First-principles data

Calculations on ZnSrSi$_2$N$_4$ [I$\bar{4}$, #82] with PET-MAD-S 1.6 (machine-learned potential) yield a mean atomic volume of 12 Å³ per atom.
Calculations on Pb$_7$O$_7$BBr$_3$ [C2/c, #15] with DFT-r2SCAN yield a mean atomic volume of 22 Å³ per atom. In experiments on it, the volume is 21.17 Å³/atom (293 K, diffraction).